Simulation summary

SevenNet-l3i5 (machine-learned potential) predicts that Cu2GeO3 (Cc) (remark: doubtful: it relaxed to a cell whose proportions differ from the given one's by over 8%) has an atomic volume of 13.2 A^3/atom.

r2SCAN gives Hf3TiC2Se2 (P3m1) an atomic volume of 15.3 A^3/atom.

PET-MAD-S 1.6 (machine-learned potential) predicts that lithium iridium sulfide (LiIrS2) (P-3m1) has an atomic volume of 15.9 A^3/atom.

r2SCAN predicts that CdP2 (I4122) has an atomic volume of 22.4 A^3/atom. Experiment gives CdP2 (Pna21) a volume of 23.07 Å³/atom (diffraction).

LDA gives intermetallic CaPdAg4 (F-43m) an atomic volume of 17.8 A^3/atom.

r2SCAN gives La2AsO2 (I4/mmm) an atomic volume of 21.5 A^3/atom.

MACE-MPA-0 (machine-learned potential) gives indium gallium antimonide (InGaSb2) (Cm) an atomic volume of 32.8 A^3/atom.

LDA gives intermetallic LiPd2Cu9 (P-3m1) an atomic volume of 11.5 A^3/atom.

r²SCAN+rVV10 predicts that CsRbAg2HfTe4 (P2) has an atomic volume of 35.2 A^3/atom.

r2SCAN gives Mg2Pd8Ag (C2/m) an atomic volume of 15.3 A^3/atom.

HSE06 predicts that strontium metatantalate (C2/m) (+1.5% (100) biaxial strain) has an atomic volume of 15.1 A^3/atom. In the lab, unstrained SrTa2O6 (Pnma) shows a volume of 13.12 Å³/atom (diffraction).

r2SCAN gives Zr5Fe4Co (P4/mmm) an atomic volume of 16.5 A^3/atom.

PET-OMAD-S (machine-learned potential) predicts that Ge6Si5C3 (Cm) (pressurized to 2 GPa) has an atomic volume of 16.2 A^3/atom.

SevenNet-l3i5 (machine-learned potential) gives ruthenium platinum nickel silicide (RuPtNi4Si6) (Pmm2) (remark: doubtful: it relaxed to a cell whose proportions differ from the given one's by over 8%) an atomic volume of 12.2 A^3/atom.

PBEsol gives tantalum antimonide (TaSb4) (C2/c) an atomic volume of 27.4 A^3/atom.

r²SCAN+rVV10 gives cesium potassium chloride (Cs3KCl4) (Cmmm) an atomic volume of 38.7 A^3/atom.